DFT results

Calculations on BaNi₂P₂O₈ (R3̄, rhombohedral) with r2SCAN+U yield a mean atoms-in-molecules (AIM) basin volume for Ba of 24.3 Å^3, a mean atoms-in-molecules (AIM) basin volume for Ni of 8.3 Å^3, a mean atoms-in-molecules (AIM) basin volume for P of 2.8 Å^3 and a mean atoms-in-molecules (AIM) basin volume for O of 13.7 Å^3.
With r2SCAN+rVV10, we obtain for CaSr₅Te₆ (C2/m, monoclinic) an average electron effective mass of 0.36 m_e.
With PBEsol, we obtain for VTa₃C₂ (Pm, monoclinic) a ΔH_f of -0.60 eV per atom.
Calculations on Cmcm ZrSi2(001) on P63/mmc BaAgP(0001), fit 2 with r2SCAN+rVV10 yield a smallest cross-interface atomic separation of 3.16 angstrom and an interfacial dipole of 2.66 eV.
Calculations on the (010) surface of InAl2P2As (Cm) (4.0 Å film) with HSEsol yield a calculated direct band gap of 2.921 eV.
Calculations on NaAuS₂O₈ (P2₁/c, monoclinic) with r2SCAN yield a modulus of rigidity of 14.1 GPa, a Young's modulus of elasticity of 36.0 GPa, a lateral contraction ratio ν of 0.28, a density of 4.16 g/cm3, a K of 24.3 GPa and a universal anisotropic index of 2.5.
Calculations on Co₂MnGe (Fm3̄m, cubic) (-0.8% axial strain in the [111] direction) with HSE06 yield a calculated band gap of 0.00 eV. Experiment gives unstrained Co2MnGe (L21 Heusler, Fm-3m) a band gap of 0 eV (metallic, no gap).
Calculations on Sb₂S₃ (C2/m, monoclinic) with r2SCAN+rVV10 yield an elastic constant C11 of 27.5 GPa, an elastic constant C12 of 17.7 GPa, an elastic constant C13 of 9.6 GPa, an elastic constant C22 of 99.1 GPa, an elastic constant C23 of 15.9 GPa and an elastic constant C33 of 22.5 GPa.